Calculated properties

crystal & symmetry & system & measured & theory & remark & result \\
\hline
amorphous GeO2 & - & Cu on Ge's site, mean over sites & - & HSE06 & this method failed its lab check; a learned potential made the glass & transition level above valence band (0/-1) 2.19 eV; transition level below conduction band (0/-1) 3.03 eV; transition level above valence band (-1/-2) 3.49 eV; transition level below conduction band (-1/-2) 1.74 eV; transition level above valence band (0/-2) 2.84 eV; transition level below conduction band (0/-2) 2.38 eV \\
Na1 S6 Tl3 U2 & C2/m, No. 12 & - & - & r2SCAN+rVV10 & - & net moment 0.33 μB per atom \\
Ca2 Li2 S6 U1 & C2/m, No. 12 & - & - & r2SCAN & - & energy of formation -1.78 eV per atom \\
YSiO & R-3m & - & - & r2SCAN & - & rms displacement along one axis at 0 K (Y) 0.036 Å; rms displacement along one axis at 0 K (Si) 0.049 Å; rms displacement along one axis at 0 K (O) 0.055 Å \\
wurtzite GaP & P63mc & at 1 GPa & GaP (P63mc): band gap 2.19 eV (nanostructure, film, 10 K, photoluminescence excitation) & GW (G0W0 from PBE) & - & calculated band gap 2.06 eV \\
Nb6 O16 Pb1 & Amm2, No. 38 & - & - & r2SCAN+rVV10 & - & calculated smallest direct gap 2.693 eV \\
C20H18CdN8O10 & P-1, No. 2 & - & - & r2SCAN+rVV10 & - & volume 10.3 Å³ per atom \\
Mg2CdSeS2 & Cmc21 & Cd vacancy & - & r2SCAN+rVV10 with HSE06 band edges & - & emission width at 300 K (electron capture at charge -1) 0.36 eV \\
Bi1 Ca2 Nb1 O6 & Cmc21, No. 36 & - & - & r2SCAN & - & largest shear thickness coupling k2 3.4 %; largest clamped film e31f 0.48 C/m²; largest harvesting figure 1.8 GPa \\
P4 Ru6 Sc1 & P-6m2, No. 187 & - & - & r2SCAN & - & interband ε2 (0.5 eV) 28; interband ε2 (0.75 eV) 36; interband ε2 (1 eV) 36; interband ε2 (1.25 eV) 29; interband ε2 (1.5 eV) 32; interband ε2 (2 eV) 24 \\
theta-tantalum nitride & P-6m2, No. 187 & - & - & HSE06 + SOC & - & undoped Seebeck coefficient with scattering by density of states (300 K) 32 μV/K; undoped Seebeck coefficient with scattering by density of states (600 K) 23 μV/K; undoped Seebeck coefficient with scattering by density of states (900 K) 22 μV/K \\
Co3 O8 Zn2 & P-1, No. 2 & - & - & r2SCAN+U & - & mean electron mass 9.10 electron masses \\
BiB3S6 & P1 & - & - & r2SCAN shifted to the HSE06 gap + SOC & - & calculated onset above band gap 0.31 eV; onset of direct absorption at 10 per μm 2.08 eV; direct absorption at 589 nm 11 per μm; efficiency of an ideal solar cell 0.5 μm thick by direct absorption 22.0 % \\
La1 Rh3 & R-3m, No. 166 & - & - & r2SCAN & - & reflectance (450 nm) 58 %; reflectance (550 nm) 63 %; reflectance (633 nm) 67 %; reflectance (650 nm) 66 % \\
SrSb2 & P21/m & - & - & OFR2 & - & volume 31.1 Å³ per atom \\
Au2 Sb1 Sr2 & Immm, No. 71 & - & - & r2SCAN+rVV10 & - & interband ε2 (3 eV) 8.7; interband ε2 (5 eV) 5.4 \\